First-principles data

DFT-r2SCAN run on barium lanthanum platinum oxide (Ba4LaPt3O12) in C2/m, no. 12 finished: rigidity modulus = 35.8 GPa, Young modulus = 96.2 GPa, Poisson's ratio ν = 0.35, crystal density = 7.74 g/cm³, hydrostatic bulk modulus = 101 GPa, universal elastic anisotropy index = 0.57
DFT-r2SCAN run on Zr-Fe compound ZrFe3 in P-4m2, no. 115 finished: rigidity modulus = 85 GPa, Young modulus = 213 GPa
r2SCAN+rVV10 run on strontium antimonide (Sr2Sb) in I4/mmm, no. 139 finished: rigidity modulus = 22.9 GPa, Young modulus = 55.2 GPa, Poisson's ratio ν = 0.20, crystal density = 4.43 g/cm³, hydrostatic bulk modulus = 30.4 GPa, universal elastic anisotropy index = 0.20
DFT-r2SCAN run on ZnSeO4 in Cmcm finished: rigidity modulus = 38.1 GPa, Young modulus = 96.8 GPa, Poisson's ratio ν = 0.27, crystal density = 4.75 g/cm³, hydrostatic bulk modulus = 66.0 GPa, universal elastic anisotropy index = 0.45
r2SCAN+rVV10 run on fluorite ThO2 finished: rigidity modulus = 96 GPa, Young modulus = 249 GPa [experimental value: shear modulus = 96.9 GPa (fluorite, 298 K, extrapolated to zero porosity), Young's modulus = 251 GPa (ceramic, unreinforced matrix)]
DFT-r2SCAN run on Ta-Mn compound Ta8Mn in I4/mmm, no. 139 finished: rigidity modulus = 58 GPa
DFT-r2SCAN run on PdPt2Ag in R-3m finished: rigidity modulus = 63.2 GPa, Young modulus = 172 GPa, Poisson's ratio ν = 0.36, crystal density = 16.1 g/cm³, hydrostatic bulk modulus = 201 GPa, universal elastic anisotropy index = 1.4
DFT-PBEsol run on BaNb6S8 in P-6 finished: rigidity modulus = 65 GPa, Young modulus = 166 GPa
DFT-r2SCAN run on strontium hafnium fluoride (SrHfF6) in Fm-3m, no. 225 finished: rigidity modulus = 19 GPa, Young modulus = 51 GPa
DFT-r2SCAN run on thorium osmium boride (ThOs4B4) in P4_2/n, no. 86 finished: rigidity modulus = 137 GPa, Young modulus = 355 GPa
DFT-r2SCAN run on Zn2GaAsO6 in C2/c finished: rigidity modulus = 64.4 GPa, Young modulus = 172 GPa, Poisson's ratio ν = 0.34, crystal density = 5.89 g/cm³, hydrostatic bulk modulus = 174 GPa, universal elastic anisotropy index = 1.6
DFT-r2SCAN run on Ba2Te3Se3 in Cm finished: rigidity modulus = 20 GPa, Young modulus = 50 GPa
DFT-r2SCAN run on hafnium platinum silicide (HfPt5Si) in P4/mmm, no. 123 finished: rigidity modulus = 92.9 GPa, Young modulus = 247 GPa, Poisson's ratio ν = 0.33, crystal density = 17.7 g/cm³, hydrostatic bulk modulus = 241 GPa, universal elastic anisotropy index = 0.36
DFT-r2SCAN run on Gd2O2Se in P-3m1, no. 164 finished: rigidity modulus = 63 GPa, Young modulus = 159 GPa
DFT-r2SCAN run on Fe2P-type Pt2Ge finished: rigidity modulus = 36 GPa, Young modulus = 101 GPa
r2SCAN+rVV10 run on La-Rh-Bi compound LaRhBi2 in P4/nmm, no. 129 finished: rigidity modulus = 33.7 GPa, Young modulus = 87.2 GPa, Poisson's ratio ν = 0.29, crystal density = 10.3 g/cm³, hydrostatic bulk modulus = 69.3 GPa, universal elastic anisotropy index = 0.20
DFT-r2SCAN run on Ca-Y-Ag compound CaY3Ag4 in P4/mmm, no. 123 finished: rigidity modulus = 26.3 GPa, Young modulus = 68.9 GPa, Poisson's ratio ν = 0.31, crystal density = 6.35 g/cm³, hydrostatic bulk modulus = 60.9 GPa, universal elastic anisotropy index = 0.08
DFT-r2SCAN run on La-Cu-Zn compound LaCu2Zn in P6_3/mmc, no. 194 finished: rigidity modulus = 29.5 GPa, Young modulus = 78.5 GPa, Poisson's ratio ν = 0.33, crystal density = 7.14 g/cm³, hydrostatic bulk modulus = 74.2 GPa, universal elastic anisotropy index = 0.37
DFT-r2SCAN run on brookite TiO2 in Pbca, no. 61 finished: rigidity modulus = 89.7 GPa, Young modulus = 236 GPa, Poisson's ratio ν = 0.32, crystal density = 4.12 g/cm³, hydrostatic bulk modulus = 216 GPa, universal elastic anisotropy index = 0.15 [experimental value: density = 4.1 g/cm³ (brookite, specific gravity); TiO2 (P42/mnm): bulk modulus = 213 GPa (Hill average of measured elastic constants); TiO2 (phase not stated): shear modulus = 111 GPa, Young's modulus = 282 GPa (ceramic, 298 K, extrapolated to zero porosity); TiO2 (rutile, P42/mnm): Poisson's ratio = 0.28]
DFT-r2SCAN run on ZnAs2O4 in P4_2/mbc, no. 135 finished: rigidity modulus = 24.6 GPa, Young modulus = 64.7 GPa, Poisson's ratio ν = 0.32, crystal density = 4.64 g/cm³, hydrostatic bulk modulus = 57.3 GPa, universal elastic anisotropy index = 3.5 [experimental value: ZnAs2O4 (leiteite, P21/c): density = 4.62 g/cm³ (single crystal)]
DFT-r2SCAN run on sodium platinum fluoride (Na2PtF6) in P321, no. 150 finished: rigidity modulus = 12.1 GPa, Young modulus = 32.5 GPa, Poisson's ratio ν = 0.34, crystal density = 4.62 g/cm³, hydrostatic bulk modulus = 33.4 GPa, universal elastic anisotropy index = 0.89
r2SCAN+rVV10 run on Ba2Se3 in C2/m finished: rigidity modulus = 9.8 GPa, Young modulus = 27.2 GPa, Poisson's ratio ν = 0.38, crystal density = 5.05 g/cm³, hydrostatic bulk modulus = 37.8 GPa, universal elastic anisotropy index = 32
r2SCAN+U run on MgCrP2O7 in C2, no. 5 finished: rigidity modulus = 64.1 GPa, Young modulus = 163 GPa, Poisson's ratio ν = 0.27, crystal density = 3.43 g/cm³, hydrostatic bulk modulus = 114 GPa, universal elastic anisotropy index = 0.97
DFT-r2SCAN run on hafnium manganese silicide (Hf3Mn2Si4) in C2/m, no. 12 finished: rigidity modulus = 82.0 GPa, Young modulus = 204 GPa, Poisson's ratio ν = 0.24, crystal density = 8.92 g/cm³, hydrostatic bulk modulus = 132 GPa, universal elastic anisotropy index = 0.91